Measured properties

compound & method & unit cell volume \\
\hline
ScP (NaCl type, Fm-3m, Z = 4) & experiment & 149.9 Å³, or 18.74 Å³ per atom \\
TiO2 (rutile, P42/mnm, 6 atoms per cell) & experiment & 62.14 Å³, or 10.36 Å³ per atom \\
YbCuW2O8 (P2/c, 24 atoms per cell, diffraction) & experiment & 289.7 Å³, or 12.07 Å³ per atom \\
Pr (hexagonal ABAC, P63/mmc, 4 atoms per cell, 293 K) & experiment & 138 Å³, or 34.50 Å³ per atom \\
YTl3 (Pm-3m, 4 atoms per cell, experimental value quoted from Havinga et al. 1970) & experiment & 102.4 Å³, or 25.59 Å³ per atom \\
YMn4Al8 (CeMn4Al8 type, I4/mmm, 26 atoms per cell) & experiment & 399.6 Å³, or 15.37 Å³ per atom \\
NiTe (NiAs type, P63/mmc, Z = 2) & experiment & 72.66 Å³, or 18.16 Å³ per atom \\
Dy5C2Br9 (P21/c, 64 atoms per cell, 293 K, diffraction) & experiment & 1810 Å³, or 28.27 Å³ per atom \\
KYbO2 (α-NaFeO2 type, R-3m, hexagonal axes, 12 atoms per cell) & experiment & 183.1 Å³, or 15.26 Å³ per atom \\
Zn8Cu5 (I-43m, 52 atoms per cell, diffraction) & experiment & 693.2 Å³, or 13.33 Å³ per atom \\
MgY (CsCl type, Pm-3m, Z = 1) & experiment & 53.16 Å³, or 26.58 Å³ per atom \\
W (Im-3m, 2 atoms per cell, powder, Debye-Scherrer X-ray diffraction) & experiment & 31.55 Å³, or 15.78 Å³ per atom \\